MgSe2 (Pnnm); r²SCAN+rVV10; volume: 22.9 Å³ per atom
rhombohedral barium oxide (BaO) (R3m); r2SCAN meta-GGA; volume: 21.2 Å³ per atom
K2PtAt6 (I4/mmm); r²SCAN+rVV10; volume: 40.4 Å³ per atom
monoclinic SrCaSi2N4 (Pc); r2SCAN meta-GGA; volume: 13.0 Å³ per atom
cubic Li5Pd8Pb3 (Pm-3m); r²SCAN+rVV10; volume: 15.4 Å³ per atom
cubic Li3Ge (Fm-3m); r2SCAN meta-GGA; volume: 14.9 Å³ per atom
K3AgBr4 (Pm-3m); optB86b-vdW; volume: 31.8 Å³ per atom
rhombohedral AlBC2 (R-3m); r2SCAN meta-GGA; volume: 8.8 Å³ per atom
rhombohedral Mo2CCl2 (R-3m); optB86b-vdW; volume: 16.4 Å³ per atom
rhombohedral Hg2UO4 (R-3m); r²SCAN+rVV10; volume: 16.0 Å³ per atom
tetragonal GaBAs2 (P-4m2), +1.2% isotropic strain within the (001) plane; MACE-MPA-0 (machine-learned potential); volume: 18.8 Å³ per atom
barium-I; DFT (PBEsol); volume: 58.0 Å³ per atom; vs experiment: volume 62.50 Å³/atom (5 K, diffraction)
trigonal CsV3Sn3Sb2 (P3m1); DFT (PBEsol); volume: 26.8 Å³ per atom
hexagonal BaAs4O7 (P6/mmm); optB86b-vdW; volume: 16.0 Å³ per atom
CaSnAsBr3 (P3m1); r²SCAN+rVV10; volume: 32.0 Å³ per atom
rhombohedral Li2MgTi3O8 (R3m); r2SCAN meta-GGA; volume: 10.4 Å³ per atom
cubic Cs2Sn2S5 (P-43m); r²SCAN+rVV10; volume: 39.3 Å³ per atom
hexagonal indium nitride, -0.8% isotropic strain within the (0001) plane; GFN1-xTB (tight binding); volume: 17.2 Å³ per atom; vs experiment: unstrained InN (P63mc): volume 15.39 Å³/atom (diffraction)
triclinic KRa2Nb3O10 (P1); HSE06 hybrid DFT; volume: 14.9 Å³ per atom
half-Heusler ScNiSb (F-43m), ε_[001] = -1.2%, uniaxial; DFT (PBEsol); volume: 18.2 Å³ per atom
tetragonal InAl2P3 (I-4m2); DFT (PBEsol); volume: 22.0 Å³ per atom
tetragonal TaRuAl2 (I-4m2); r2SCAN meta-GGA; volume: 15.1 Å³ per atom
orthorhombic beryllium oxide (BeO) (Pbca); r2SCAN meta-GGA; volume: 7.1 Å³ per atom; vs experiment: BeO (P63mc): volume 6.90 Å³/atom (diffraction)
Zr2AlC MAX phase (P63/mmc); DFT (PBE); volume: 17.4 Å³ per atom
trigonal ordered Mg0.5Zn0.5O (P3m1), -1.5% isotropic strain within the (0001) plane; DFT (PBEsol); volume: 11.7 Å³ per atom
Pt2CuCd (P4/mmm); r2SCAN meta-GGA; volume: 15.3 Å³ per atom
trigonal ordered Si0.75Ge0.25O2 (P3m1); rigid-ion Morse (force field); volume: 17.9 Å³ per atom
orthorhombic Sr4InGe3 (Pmm2); r2SCAN meta-GGA; volume: 30.7 Å³ per atom
rock-salt strontium oxide, +1.5% isotropic strain within the (001) plane; PET-OMAD-S (machine-learned potential); volume: 17.2 Å³ per atom; vs experiment: unstrained SrO (Fm-3m): volume 17.01 Å³/atom (diffraction)
hexagonal VWC2 (P63/mmc); r2SCAN meta-GGA; volume: 10.0 Å³ per atom
half-Heusler YNiBi; r²SCAN+rVV10; volume: 22.1 Å³ per atom
hexagonal Th2AgSi3 (P-6m2); DFT (PBEsol); volume: 20.7 Å³ per atom